{"compound": "HgAuF₅", "space_group": "P-1", "method": "r²SCAN with spin-orbit coupling", "spin splitting at the bottom of the conduction band with the r2SCAN meta-GGA [meV]": 0.000, "VBM spin splitting (r2SCAN) [meV]": 0.000, "Rashba parameter at the conduction band minimum (r2SCAN) [eV Å]": 0.00, "Rashba spin-orbit coupling strength at the top of the valence band in r2SCAN [eV Å]": 0.00, "ΔE_valley (VBM, r2SCAN) [meV]": 0.000}
{"compound": "Li2NbBiO6", "space_group": "R-3", "method": "HSE03", "calculated E_g^dir [eV]": 2.896}
{"compound": "Pd₂InTe₄", "space_group": "C2/m", "method": "r²SCAN+rVV10", "ΔE_f [eV atom⁻¹]": -0.26}
{"compound": "ordered Li₂Hg₀.₂₅Cd₀.₇₅Cl₄", "space_group": "Pm", "method": "G0W0 from r²SCAN", "calculated QP gap at the G0W0 level [eV]": 4.96}
{"compound": "yttrium indate", "space_group": "R-3", "method": "a calculation of effective masses (r²SCAN on HSE06's structure, without spin-orbit coupling)", "effective hole mass m_h* along the direction of smallest mass [m₀]": 2.28, "largest principal effective mass of holes [m₀]": 2.74, "splitting between the top two valence bands at the VBM [eV]": 0.27, "minimum energy separation to the next conduction band for states near the CBM [eV]": 2.31, "minimum splitting between the top two valence bands near the VBM [eV]": 0.01}
{"compound": "ZrCu₂P₂", "space_group": "P-3m1", "method": "r²SCAN", "calculated density [g/cm³]": 6.04, "crystal binding energy relative to isolated atoms [eV atom⁻¹]": 4.83, "DOS(E_F) [per eV per atom]": 0.113}
{"compound": "ordered K₀.₅Na₀.₅AgCl₂", "space_group": "Cmmm", "method": "HSE06", "calculated VBM–CBM gap [eV]": 2.92}
{"compound": "ordered In₀.₅Al₀.₅P", "space_group": "P-4m2", "method": "LDA", "directionally averaged hole effective mass (harmonic mean) [m₀]": 0.239}
{"compound": "layered antiperovskite Li₇O₂Br₃", "method": "GGA-PBE", "magnetic moment per atom [Bohr magnetons per atom]": 0.00}
{"compound": "TaNbCN", "space_group": "P3m1", "method": "r²SCAN", "ΔE_f [eV atom⁻¹]": -0.71}
{"compound": "carborundum", "space_group": "R-3m", "method": "GGA-PBE", "cell volume per atom [Å³ per atom]": 10.8, "expt.": "SiC (24-layer polytype, R3m): volume 10.37 Å³/atom (diffraction)"}
{"compound": "MnHgS2", "space_group": "P-4m2", "method": "GGA-PBE", "remark": "not the ground state; without LO-TO splitting", "top zone-centre optical mode [1/cm]": 273}
{"compound": "BaNi₃In₄Ga", "space_group": "P6/mmm", "method": "r²SCAN", "ΔE_f [eV atom⁻¹]": -0.36}
{"compound": "caustic soda", "space_group": "Pbcm", "method": "r²SCAN", "magnetic moment per atom [Bohr magnetons per atom]": 0.00}
{"compound": "PtCu", "space_group": "I4₁/amd", "method": "GGA-PBEsol", "cell volume per atom [Å³ per atom]": 13.4}
{"compound": "Cs₂Ta₃I₅Br₄", "space_group": "C2/m", "system": "start: r²SCAN", "method": "G0W0 from r²SCAN", "minimum direct gap from r²SCAN-based G₀W₀ [eV]": 2.43, "E_g,dir − E_g (G0W0 on r2SCAN) [eV]": 0.06}
{"compound": "diniobium pentoxide", "space_group": "Cmm2", "system": "ISPIN = 1", "method": "r²SCAN+rVV10", "calculated VBM–CBM gap [eV]": 2.45, "expt.": "Nb2O5 (phase not stated): band gap 3.4 eV (approximate)"}
{"compound": "Pt2Al3", "space_group": "P-3m1", "system": "+3% biaxial strain in the (0001) plane", "method": "PW91", "density of states within about 0.2 eV of the Fermi energy [states/eV per atom]": 0.193, "elastic strain energy [meV atom⁻¹]": 24.16, "average in-plane stress (tensile positive) [GPa]": 7.628}
{"compound": "EuSF", "space_group": "P4/nmm", "method": "r²SCAN", "calculated density [g/cm³]": 6.36, "E_compound − E_competing phases [meV atom⁻¹]": 76, "crystal binding energy relative to isolated atoms [eV atom⁻¹]": 4.91, "DOS(E_F) [per eV per atom]": 0.89, "expt.": "density 6.669 g/cm³ (tetragonal PbFCl type, X-ray density)"}
{"compound": "Pb₃GeO₅", "space_group": "P2₁", "method": "GGA-PBE", "cell volume per atom [Å³ per atom]": 18.4, "expt.": "volume 16.69 Å³/atom (diffraction)"}
{"compound": "ZnO", "space_group": "F-43m", "method": "GGA-PBEsol", "calculated E_g^dir [eV]": 0.579, "expt.": "band gap 3.27 eV (zinc blende)"}
{"compound": "La₂PI₂", "space_group": "P-3m1", "method": "PBEsol with the coupling to phonons", "Sommerfeld coefficient [mJ/(mol K²)]": 4.94}
{"compound": "RuIrCuAl", "space_group": "P4mm", "method": "GGA-PBEsol", "lowest zone-centre optic mode frequency (negative when imaginary) [1/cm]": 154.1}
{"compound": "GeNCl", "space_group": "Pmmn", "method": "r²SCAN+D4", "remark": "without LO-TO splitting", "top zone-centre optical mode [1/cm]": 879}